First-principles data

When KRbNa$_2$ZrS$_3$Se [Cm] is calculated with vdW-DF3-opt1 (remark: doubtful: the cells may differ in a second way, such as a distortion that only some of them made, so their differences needn't come from the stated change), the volume is 34.4 Å³ per atom.
We ran r2SCAN+D3(BJ) on ZrSnO4 [I41/a] and found that its volume is 11.4 Å³ per atom.
When aragonite CaCO$_3$ [Pnma] is calculated with HSEsol, the volume is 11.0 Å³ per atom. In experiments on CaCO3 (Pnma), the volume is 12.52 Å³/atom (diffraction).
When Pd6AgAu3In2 [Cm] is calculated with PET-MAD-S 1.6 (machine-learned potential), the volume is 16.6 Å³ per atom.
We ran PET-OMat-S (machine-learned potential) on AuCo$_5$Sn$_6$ [P-3m1] and found that its volume is 18.2 Å³ per atom.
When RuPt$_2$AuAl$_2$ [P-4m2] is calculated with hybrid DFT (HSE06), the volume is 17.4 Å³ per atom.
We ran DFT (r2SCAN) on Tb$_2$GeNbN$_5$ [Cmc2$_1$] and found that its volume is 12.2 Å³ per atom.
We ran DFT (r2SCAN) on CrMn$_2$GeN [P-4m2] and found that its volume is 12.8 Å³ per atom.
When CsPO3 [P21/c] is calculated with DFT (r2SCAN), the volume is 18.7 Å³ per atom.
We ran PBEsol+D3(BJ) on CdF$_2$ [Pnma] and found that its volume is 11.8 Å³ per atom. In the lab, CdF2 (Fm-3m) shows a volume of 13.03 Å³/atom (diffraction).
We ran DFT (PBEsol) on Ag$_8$BC$_3$ [Pm-3m] and found that its volume is 14.1 Å³ per atom.
We ran DFT (r2SCAN) on TiNi9Al2 [P4/mmm] and found that its volume is 11.1 Å³ per atom.
When Fr2CsScF6 [I4/m] is calculated with PET-MAD-S 1.6 (machine-learned potential), the volume is 23.2 Å³ per atom.
We ran r2SCAN+rVV10 on BaZrTe$_3$ [Pnma] and found that its volume is 33.5 Å³ per atom.
We ran DFT (r2SCAN) on YRhGa [Pnma] and found that its volume is 18.8 Å³ per atom.
We ran DFT (r2SCAN) on RaSrTa$_4$N$_8$ [P-31m] and found that its volume is 17.2 Å³ per atom.